Simulation summary

According to the RPA on formation and cohesion (on PBEsol's orbitals), GaTcTi2 (P4/mmm) has an atomisation energy per atom within the random phase approximation (RPA) of 5.13 eV per atom.
At the DFT-r2SCAN level, Ag4MoO5 (I-4) shows a ρ of 6.05 g/cm^3, an energy relative to competing phases of 33 meV/atom and a cohesive energy E_c of 4.06 eV per atom.
At the DFT-PBEsol level, O3-type CoNaO2 (-0.5% biaxial strain in the (0001) plane) (remark: doubtful) shows a hole conductivity effective mass (directional harmonic mean) of 3.528 m_0.
At the DFT-r2SCAN level, L10 PtZn (P4/mmm) shows an electrical resistivity due to phonon scattering at room temperature in the direction of highest conductivity, calculated with r²SCAN of 2.46 μΩ cm, a ρ_max/ρ_min over crystal directions in r2SCAN of 1.49, a phonon contribution to the resistivity at 77 K (Ziman formula, r2SCAN meta-GGA) of 0.60 μΩ cm, a temperature coefficient of resistivity (TCR) due to electron-phonon scattering at room temperature, calculated with r2SCAN of 0.35 % per K, a τ_Drude (300 K, r2SCAN) of 26.8 fs and an unscreened plasma frequency ω_p from the r²SCAN functional of 7.61 eV.
According to DFT-HSE06, S4SnSr3 (R3m) has a computed smallest direct band-gap energy E_g,dir of 1.63 eV.
At the MACE-MPA-0 (machine-learned potential) level, CdCsKSe2 (P-4m2) (remark: without LO-TO splitting) shows a highest Γ-point phonon frequency of 127 1/cm.
At the r2SCAN+rVV10 level, V2SI2 (I4mm) shows a maximum on-site magnetic moment of 2.22 Bohr magnetons and a saturation magnetization of 0.00 T.
At the DFT-PBE level, rock-salt CaO (-0.8% uniaxial strain along [111]) shows a cell volume per atom of 14.1 Å3/atom. Measurements on unstrained CaO (Fm-3m) find a volume of 13.92 Å³/atom (300 K, diffraction).
According to DFT-r2SCAN, ScNiSi3 (Cmmm) has a ρ of 4.14 g/cm^3, a cohesive energy E_c of 5.18 eV per atom and a D(E_F) of 0.24 per eV per atom. In experiments on ScNiSi3 (Amm2), the density is 4.09 g/cm³ (measured density).
According to DFT-r2SCAN, CISc2 (P6_3/mmc) has a ρ of 5.03 g/cm^3, a cohesive energy E_c of 5.13 eV per atom and a D(E_F) of 0.65 per eV per atom.
At the r2SCAN+rVV10 level, Cl2I3Sc (C2/c) (remark: without LO-TO splitting) shows a highest Γ-point phonon frequency of 333 1/cm.
At the DFT-PBEsol level, AlCo2Nb (P4/mmm) (on the lattice of NbRu2Al) shows an average nearest-neighbour interatomic distance of 2.650 angstrom and an average Co-site bond length (14 nearest neighbors) of 2.829 angstrom.